Simulation summary

Task: estimate the DFT-r2SCAN result for Ag$_{2}$InBSe$_{4}$ [I-4, tetragonal].
Answer: highest linear electro-optical (Pockels) coefficient 5.79 pm/V, largest EO figure of merit n³r 136 pm/V and maximum electro-optic figure of merit n³r/ε (ε along the field) 11.9 pm/V

Q: What does DFT-r2SCAN give for CaMnGe [P4/nmm, tetragonal]?
A: The volume per atom is 21.4 A^3/atom.
As measured, it has a volume of 21.53 Å³/atom (diffraction).

Task: estimate the DFT-r2SCAN result for BaAl2O4 [Ama2].
Answer: spontaneous polarization 83.8 μC/cm², upper limit of the energy barrier to polarisation reversal 131 meV per atom, upper limit on the depth of the polar energy well 113 meV per atom, intrinsic coercive field E$_{c}$ (upper bound) 51.1 MV/cm and energy difference ΔE (non-polar reference minus polar structure) 113 meV per atom

Task: estimate the DFT-r2SCAN result for Sc$_{3}$MnGa$_{3}$ [C2/m, monoclinic].
Answer: formation energy from the elements -0.58 eV/atom

Q: What does rMS-RPBEl give for Mg$_{9}$AlPd$_{4}$Cu$_{2}$ [P1, triclinic] (two dopants in close proximity) (remark: doubtful: it includes the strain energy of another functional's geometry)?
A: The energy of the pair relative to the two isolated defects is 0.104 eV.

Task: estimate the r2SCAN+U and HSE06 result for InCrMo$_{2}$O$_{8}$ [P-3m1, trigonal] (remark: has imaginary modes).
Answer: optical dielectric constant 3.80, lattice contribution to the permittivity ε$_{latt}$ 13.0, real part of the refractive index 1.95, refractive index anisotropy (Δn) 0.131, sub-bandgap reflectance 0.104 and electronic polarizability 23.1 Å³ per formula unit

Task: estimate the r2SCAN+rVV10 result for a (010)-oriented surface of SrCaSn [Pnma, orthorhombic] (atoms: as cut, against: InP).
Answer: depth of the valence band maximum below the vacuum level in semilocal DFT 3.59 eV and semilocal electron affinity χ = E$_{vac}$ − E$_{C}$ 3.07 eV

Q: What does DFT-r2SCAN give for In$_{2}$Al$_{3}$P$_{5}$ [I-4m2, tetragonal] (under 1 GPa)?
A: The lowest q = 0 optical phonon frequency ν$_{opt}$ (minus sign if imaginary) is 61.66 1/cm.

Q: What does DFT-r2SCAN give for Ba$_{3}$Au$_{3}$In$_{8}$ [Immm, orthorhombic]?
A: The volume per atom is 28.0 A^3/atom.

Q: What does DFT-r2SCAN give for Hf3ZrCo2 [Fmm2]?
A: The Bader partial charge averaged over Hf sites is 0.89 e, the Bader partial charge averaged over Zr sites is 1.02 e and the Bader partial charge averaged over Co sites is -1.84 e.

Task: estimate the DFT-r2SCAN result for PrEr$_{3}$S$_{6}$ [P2$_{1}$/m, monoclinic].
Answer: C46 -0.6 GPa

Task: estimate the r2SCAN + SOC result for V$_{2}$MoIr [P4/mmm, tetragonal].
Answer: orbital moment μ$_{L}$ of V for spins parallel to the c axis 0.004 μB, m$_{orb}$(V) for M ∥ a 0.005 μB and m$_{orb}$(Mo) for M ∥ a -0.002 μB

Q: What does r2SCAN+rVV10 with HSE06 band edges give for HgCd3Te4 [P-4m2]?
A: The p-type pinning level above the valence band edge is -0.23 eV and the n-type doping limit below the CBM is -0.12 eV.

Task: estimate the r2SCAN+U result for NiScF$_{5}$ [C2/c, monoclinic].
Answer: c$_{v}$ at 298 K 0.733 kJ/(kg K)

Task: estimate the r2SCAN+rVV10 with HSE06 band edges result for a Te monovacancy (V$_{\mathrm{Te}}$) in Cu$_{2}$CdGeTe$_{2}$Se$_{2}$ [C2, monoclinic] (in the growth regime where the defect forms most readily) (remark: further charges may be stable).
Answer: ΔE$_{f}$(q = 0) with the Fermi energy at the VBM 1.74 eV

Task: estimate the DFT-r2SCAN result for Ba$_{2}$Au$_{2}$CoO$_{2}$Se$_{2}$ [I4/mmm, tetragonal] (remark: doubtful).
Answer: lowest q = 0 optical phonon frequency ν$_{opt}$ (minus sign if imaginary) -61.73 1/cm